formula  symmetry  observed  method  remark  result
orthorhombic MnFe2  Cmcm, No. 63  -  r²SCAN  the magnetic order is undecided  maximum local moment m_max 3.61 μB; saturation magnetization 2.78 T; absolute value of the spin polarization at EF 52 %
hexagonal HfTi2  P6/mmm, No. 191  -  r²SCAN  -  maximum local moment m_max 0.71 μB; saturation magnetization 0.00 T; absolute value of the spin polarization at EF 0.00 %; energy by which FM order is favored over the best competing order -16 meV per magnetic atom
W2Fe6C  Pmmm  -  r²SCAN  -  maximum local moment m_max 2.83 μB; saturation magnetization 1.54 T; absolute value of the spin polarization at EF 16 %; energy by which FM order is favored over the best competing order 37 meV per magnetic atom
SrNiHf2O6  Pmma  -  r²SCAN+U  -  maximum local moment m_max 1.65 μB; saturation magnetization 0.00 T; energy by which FM order is favored over the best competing order -99 meV per magnetic atom
hexagonal U2CoIr3  P63/mmc, No. 194  -  r²SCAN  -  maximum local moment m_max 1.95 μB; saturation magnetization 0.22 T; absolute value of the spin polarization at EF 53 %; energy by which FM order is favored over the best competing order -21 meV per magnetic atom
NbMoO2Br4  C2/c  -  r²SCAN+U+rVV10  -  maximum local moment m_max 1.57 μB; saturation magnetization 0.00 T; energy by which FM order is favored over the best competing order -25.4 meV per magnetic atom
joegoldsteinite (manganese thiochromite)  -  ordered moment 4.7 μB (for Mn, at 4.2 K, by neutron diffraction), saturation moment per atom 0.1857 μB (powder, 4.2 K, magnetisation)  r²SCAN  -  maximum local moment m_max 4.14 μB; saturation magnetization 0.54 T; energy by which FM order is favored over the best competing order -5 meV per magnetic atom
Ni8AlGe7Te8O48  P312  -  r²SCAN+U  the magnetic order is undecided  maximum local moment m_max 1.77 μB; saturation magnetization 0.14 T; absolute value of the spin polarization at EF 87 %; energy by which FM order is favored over the best competing order -3 meV per magnetic atom